Calculated properties

r2SCAN gives Hf2P2Sc (#127) a distance to the convex hull of 107 meV per atom, a crystal binding energy relative to isolated atoms of 5.93 eV atom⁻¹, a density of states at the Fermi level of 0.39 per eV per atom, a γ_bare of 4.60 mJ/(mol K²), a ρ of 8.88 g/cm3 and a DFT+SOC formation energy of -1.228 eV atom⁻¹.
r2SCAN gives Hf3PtAl3Ge2 (P-62m) a distance to the convex hull of 93 meV per atom, a crystal binding energy relative to isolated atoms of 5.51 eV atom⁻¹, a density of states at the Fermi level of 0.56 per eV per atom, a γ_bare of 11.97 mJ/(mol K²), a ρ of 10.28 g/cm3 and a DFT+SOC formation energy of -0.697 eV atom⁻¹.
r2SCAN predicts that fergusonite lutetium niobate (LuNbO4) has a vibrational entropy S_vib at T = 50 K of 7.8 J/(mol K), a vibrational entropy S_vib at T = 100 K of 30.6 J/(mol K), a vibrational entropy S_vib at T = 200 K of 78.6 J/(mol K), a vibrational entropy S_vib at T = 298 K of 119.4 J/(mol K), a vibrational entropy S_vib at T = 600 K of 208.2 J/(mol K) and a vibrational entropy S_vib at T = 1000 K of 280.8 J/(mol K).
r2SCAN gives Ag3NaO2 (#72) a molar heat capacity at constant volume at 50 K of 50.4 J/(mol K), a molar heat capacity at constant volume at 100 K of 81.6 J/(mol K), a molar heat capacity at constant volume at 200 K of 116.4 J/(mol K), a molar heat capacity at constant volume at 298 K of 131.4 J/(mol K), a molar heat capacity at constant volume at 600 K of 144.6 J/(mol K) and a molar heat capacity at constant volume at 1000 K of 147.6 J/(mol K).
r²SCAN+rVV10 predicts that glassy (Al2O3)0.474(Y2O3)0.281(SrO)0.246 (remark: a learned potential made the glass) has a S_vib(300 K) of 2.16 k_B per atom and a zero point energy EZP of 75.5 meV per atom.
r2SCAN gives BiInSe2 (#166) a frequency of the lowest Γ-point optical mode (negative values denote imaginary frequencies) of 44.63 1/cm, an isotropically averaged linear thermal expansion coefficient (TEC) at 300 K of 25.99 10⁻⁶/K, a thermodynamic Grüneisen parameter γth at 300 K of 1.994, a Cp at 300 K of 102.84 J/(mol K) and a S at 298.15 K of 200.28 J/(mol K).
r2SCAN gives Au12Mg3Mn (#123) a distance to the convex hull of 27 meV per atom, a crystal binding energy relative to isolated atoms of 3.43 eV atom⁻¹, a density of states at the Fermi level of 0.28 per eV per atom, a γ_bare of 10.7 mJ/(mol K²), a ρ of 15 g/cm3 and a DFT+SOC formation energy of -0.351 eV atom⁻¹.
r2SCAN gives Ca2Au3Ge (Pmm2) a distance to the convex hull of 35 meV per atom, a crystal binding energy relative to isolated atoms of 3.79 eV atom⁻¹, a density of states at the Fermi level of 0.32 per eV per atom, a γ_bare of 4.56 mJ/(mol K²), a ρ of 9.33 g/cm3 and a DFT+SOC formation energy of -0.748 eV atom⁻¹.
PBEsol+DMFT gives B4FeNi5 (#12) a γ of 37.95 mJ/(mol K²).
r2SCAN predicts that CrIrO6Zn (#102) has a molar heat capacity at constant volume at 50 K of 18.0 J/(mol K), a molar heat capacity at constant volume at 100 K of 58.5 J/(mol K), a molar heat capacity at constant volume at 200 K of 129.6 J/(mol K), a molar heat capacity at constant volume at 298 K of 168.3 J/(mol K), a molar heat capacity at constant volume at 600 K of 207.0 J/(mol K) and a molar heat capacity at constant volume at 1000 K of 217.8 J/(mol K).
r²SCAN+rVV10 predicts that Bi2Sb2Se3Te3 (#160) has a vibrational entropy S_vib at T = 50 K of 90 J/(mol K), a vibrational entropy S_vib at T = 100 K of 214 J/(mol K), a vibrational entropy S_vib at T = 200 K of 371 J/(mol K), a vibrational entropy S_vib at T = 298 K of 468 J/(mol K), a vibrational entropy S_vib at T = 600 K of 640 J/(mol K) and a vibrational entropy S_vib at T = 1000 K of 768 J/(mol K).
r²SCAN+U gives Sc3MoO6 (R-3) a molar heat capacity at constant volume at 50 K of 14 J/(mol K), a molar heat capacity at constant volume at 100 K of 60 J/(mol K), a molar heat capacity at constant volume at 200 K of 146 J/(mol K), a molar heat capacity at constant volume at 298 K of 190 J/(mol K), a molar heat capacity at constant volume at 600 K of 232 J/(mol K) and a molar heat capacity at constant volume at 1000 K of 243 J/(mol K).
PET-OMAD-S (machine-learned potential) predicts that IrMo (#123) has a frequency of the lowest Γ-point optical mode (negative values denote imaginary frequencies) of 144.2 1/cm, an isotropically averaged linear thermal expansion coefficient (TEC) at 300 K of 7.441 10⁻⁶/K, an α⊥c(300 K) of 6.126 10⁻⁶/K, a linear thermal expansion coefficient parallel to the c axis at 300 K of 10.07 10⁻⁶/K, a thermodynamic Grüneisen parameter γth at 300 K of 2.493 and a Cp at 300 K of 48.40 J/(mol K).
r2SCAN gives hexagonal zirconium ruthenium phosphide (ZrRuP) a vibrational entropy S_vib at T = 50 K of 5.7 J/(mol K), a vibrational entropy S_vib at T = 100 K of 23.7 J/(mol K), a vibrational entropy S_vib at T = 200 K of 58.5 J/(mol K), a vibrational entropy S_vib at T = 298 K of 84.3 J/(mol K), a vibrational entropy S_vib at T = 600 K of 133.8 J/(mol K) and a vibrational entropy S_vib at T = 1000 K of 171.3 J/(mol K).
r2SCAN predicts that scandium vanadate (ScVO4) (#63) has a frequency of the lowest Γ-point optical mode (negative values denote imaginary frequencies) of 142.1 1/cm, an isotropically averaged linear thermal expansion coefficient (TEC) at 300 K of 4.962 10⁻⁶/K, a thermodynamic Grüneisen parameter γth at 300 K of 0.551, a Cp at 300 K of 108.78 J/(mol K) and a S at 298.15 K of 104.28 J/(mol K). When ScVO4 (zircon, I41/amd) is measured, the linear thermal expansion coefficient is 12.95 10⁻⁶/K (along c, 293 to 1473 K, high-temperature XRD).
r2SCAN predicts that B7FO13Zn3 boracite has a vibrational entropy S_vib at T = 50 K of 10 J/(mol K), a vibrational entropy S_vib at T = 100 K of 53 J/(mol K), a vibrational entropy S_vib at T = 200 K of 163 J/(mol K), a vibrational entropy S_vib at T = 298 K of 271 J/(mol K), a vibrational entropy S_vib at T = 600 K of 557 J/(mol K) and a vibrational entropy S_vib at T = 1000 K of 823 J/(mol K).
r2SCAN gives Ni5S8 (#216) a distance to the convex hull of 59 meV per atom, a crystal binding energy relative to isolated atoms of 4.01 eV atom⁻¹, a density of states at the Fermi level of 0.41 per eV per atom, a γ_bare of 12.6 mJ/(mol K²) and a ρ of 4.42 g/cm3.
PBEsol+DMFT gives AuRhTaZn (#119) a γ of 10.052 mJ/(mol K²).
PBEsol+DMFT gives an Al3CoCu2(11-20) slab (#156) (4.1 Å film) a γ of 32.346 mJ/(mol K²).
r2SCAN predicts that FePtRh6 (#123) has a distance to the convex hull of 51 meV per atom, a crystal binding energy relative to isolated atoms of 5.43 eV atom⁻¹, a density of states at the Fermi level of 1.20 per eV per atom, a γ_bare of 22.64 mJ/(mol K²), a ρ of 13.07 g/cm3 and a DFT+SOC formation energy of -0.057 eV atom⁻¹.
r2SCAN gives B2 NdZn a distance to the convex hull of 0.0 meV per atom, a density of states at the Fermi level of 1.05 per eV per atom, a γ_bare of 4.96 mJ/(mol K²) and a ρ of 7.05 g/cm3.
harmonic phonons (r²SCAN+U, with PBEsol+U's Born charges) gives rocksalt manganese monoxide (MnO) (element: O) a r2SCAN+U top-to-bottom frequency ratio of the first phonon gap (1 if gapless) of 1, a vibrational zero-point energy at the r2SCAN+U level of 49.6 meV per atom, a vibrational entropy at 298 K (r2SCAN+U) of 46.0 J/(mol K), a harmonic isochoric heat capacity at 298 K from r2SCAN with a Hubbard U correction of 42.8 J/(mol K), an average phonon frequency of O (r2SCAN+U) of 347 1/cm and a ⟨F⟩_O (r2SCAN+U) of 121 N/m. When it is measured, the standard entropy is 59.71 J/(mol K) (298.15 K) and the heat capacity is 44.8 J/(mol K) (300 K).
r2SCAN predicts that tetragonal lead titanium oxide (PbTiO3) has a 300 K volume of 13.32 Å3/atom, a crystal density (300 K) of 7.55 g/cm3, a static bulk modulus of 41 GPa, a Cp at 300 K of 101.0 J/(mol K) and a specific heat capacity at 300 K of 0.333 J/(g K). In the lab, it shows a volume of 12.67 Å³/atom (158 K, diffraction), a density of 7.9 g/cm³ (single crystal), a bulk modulus of 82.4 GPa (tetragonal perovskite, powder, 298 K, Birch-Murnaghan fit, K0' fixed at 4, diamond-anvil X-ray diffraction) and a heat capacity of 104.4 J/(mol K) (298 K).
r2SCAN gives GaO4ScZn (#74) a vibrational entropy S_vib at T = 50 K of 5.6 J/(mol K), a vibrational entropy S_vib at T = 100 K of 25.9 J/(mol K), a vibrational entropy S_vib at T = 200 K of 78.4 J/(mol K), a vibrational entropy S_vib at T = 298 K of 126.0 J/(mol K), a vibrational entropy S_vib at T = 600 K of 231.7 J/(mol K) and a vibrational entropy S_vib at T = 1000 K of 316.4 J/(mol K).
r2SCAN predicts that gamma-C2S (Ca2SiO4) has a vibrational entropy S_vib at T = 50 K of 4.9 J/(mol K), a vibrational entropy S_vib at T = 100 K of 23.8 J/(mol K), a vibrational entropy S_vib at T = 200 K of 74.2 J/(mol K), a vibrational entropy S_vib at T = 298 K of 119.0 J/(mol K), a vibrational entropy S_vib at T = 600 K of 219.1 J/(mol K) and a vibrational entropy S_vib at T = 1000 K of 302.4 J/(mol K). Experimentally, it has a standard entropy of 28.8 cal/(mol K) (olivine, 298 K).
r2SCAN predicts that Au3Sc (#59) has a molar heat capacity at constant volume at 50 K of 50.8 J/(mol K), a molar heat capacity at constant volume at 100 K of 79.2 J/(mol K), a molar heat capacity at constant volume at 200 K of 93.6 J/(mol K), a molar heat capacity at constant volume at 298 K of 96.8 J/(mol K), a molar heat capacity at constant volume at 600 K of 99.2 J/(mol K) and a molar heat capacity at constant volume at 1000 K of 99.6 J/(mol K).
r2SCAN predicts that AuGe3Pt4Y2 (#115) has a distance to the convex hull of 68 meV per atom, a crystal binding energy relative to isolated atoms of 5.46 eV atom⁻¹, a density of states at the Fermi level of 0.56 per eV per atom, a γ_bare of 13.3 mJ/(mol K²), a ρ of 12.25 g/cm3 and a DFT+SOC formation energy of -0.837 eV atom⁻¹.
r2SCAN predicts that In6Mn6Y (#44) has a distance to the convex hull of 13 meV per atom, a crystal binding energy relative to isolated atoms of 3.09 eV atom⁻¹, a density of states at the Fermi level of 0.59 per eV per atom, a γ_bare of 18.2 mJ/(mol K²) and a ρ of 7.22 g/cm3.
PBEsol+DMFT gives Al2CoY (#63) a γ of 9.216 mJ/(mol K²).
r2SCAN predicts that Ga2MoTi8 (#71) has a distance to the convex hull of 80 meV per atom, a crystal binding energy relative to isolated atoms of 4.64 eV atom⁻¹, a density of states at the Fermi level of 0.77 per eV per atom, a γ_bare of 19.9 mJ/(mol K²) and a ρ of 5.56 g/cm3.
PBEsol predicts that GeHfS (#129) has a S at 298.15 K of 87.99 J/(mol K).
PBEsol+DMFT gives MoZn5 (P-62m) a γ of 6.060 mJ/(mol K²).